formula & symmetry & system & method & remark & V/N [Å^3/atom] & experimental value \\
\hline
monoclinic Ta2Se3 & P2_1/m & - & HISS & - & 19.9 & - \\
monoclinic GaAl2P3 & Cc & - & DFT-r2SCAN & - & 20.5 & - \\
In4AlP3N2 & Cm & - & DFT-PBEsol & - & 19.8 & - \\
tetragonal LiB12 & I-42m & - & DFT-r2SCAN & - & 7.7 & - \\
orthorhombic CrC6O6 & Pnma & - & optB86b-vdW & - & 14.9 & volume 15.90 Å³/atom (diffraction) \\
monoclinic Rb3InS3 & C2/m & - & r²SCAN+rVV10 & - & 33.2 & - \\
zinc-blende GaSb & F-43m & - & DFT-PBEsol & - & 28.4 & - \\
La5YSb6 & C2/m & - & DFT-PBEsol & - & 32.7 & - \\
Ti(CO3)2 & P21/c & - & DFT-HSE06 & - & 12.4 & - \\
Al5Ga3P4As4 & Cm & - & DFT-HSE06 & - & 22.2 & - \\
monoclinic CeMoO4Br & Pc & - & r²SCAN+U & - & 16.5 & volume 16.33 Å³/atom (296 K, diffraction) \\
EuGa2Se4 & Fddd & - & vdW-DF3-opt2 & - & 25.8 & volume 26.18 Å³/atom (diffraction) \\
tetragonal NbRh4Ga3 & P4/mmm & - & DFT-r2SCAN & - & 14.2 & - \\
tetragonal SrVNiAs2 & I-4m2 & - & DFT-PBEsol & - & 19.0 & - \\
orthorhombic Nb2CN & Imm2 & - & PET-OMAD-S (machine-learned potential) & - & 11.0 & - \\
CsKSe & P42/mmc & - & DFT-r2SCAN & - & 44.9 & - \\
AgCuIn4 & C2/m & - & DFT-r2SCAN & - & 21.3 & - \\
orthorhombic HfCo5 & Cmmm & - & DFT-HSE06 & doubtful: the cell isn't fully relaxed & 13.3 & - \\
orthorhombic BAl4SbAs4 & Imm2 & at 6 GPa & DFT-r2SCAN & - & 20.6 & - \\
rhombohedral LiSnS2 & R-3m & - & r²SCAN+rVV10 & - & 19.1 & - \\
rhombohedral Cs3Na3Be3(BO3)4 & R3m & - & DFT-PBEsol & - & 13.9 & - \\
cubic Rb2KAlCl6 & Fm-3m & - & r²SCAN+rVV10 & - & 28.3 & - \\
ε-Ti2N & - & - & GFN1-xTB (tight binding) & - & 12.3 & volume 12.37 Å³/atom (diffraction) \\
orthorhombic BaGa2Te2S2 & Cccm & - & r²SCAN+rVV10 & - & 30.9 & - \\
triclinic Ag6Ge6Sb5AsSe18 & P1 & - & DFT-r2SCAN & - & 25.5 & - \\
monoclinic C16H11NOS & Cc & - & r²SCAN+rVV10 & - & 10.0 & - \\
orthorhombic PdAu9Ta12N10 & Pmm2 & - & DFT-r2SCAN & - & 13.2 & - \\
orthorhombic Be2CdSe2Te & Cmc2_1 & - & DFT-PBEsol & - & 21.5 & - \\
CdSiP1.25As0.75 & I-42d & random alloy & DFT-r2SCAN & - & 22.2 & - \\
hexagonal Ba2LiAuAs2 & P-6m2 & +1% biaxial strain in the (10-10) plane & PET-OMat-S (machine-learned potential) & - & 28.4 & - \\
Be3Bi2P4 & C2/c & - & r²SCAN+rVV10 & - & 19.9 & - \\
orthorhombic Sr2Ir2Zn & Immm & - & DFT-r2SCAN & - & 22.8 & - \\